Calculated properties

LDA run on Ba2Au in Amm2 (remark: doubtful: it includes the strain energy of another functional's geometry) finished: ΔEf = -0.4 eV atom⁻¹
r²SCAN run on cubic Cu12As4S13 in I-43m finished: ΔEf = -0.3 eV atom⁻¹; vs observed: formation enthalpy = -674 kJ/mol (at 298 K, by electromotive force measurements)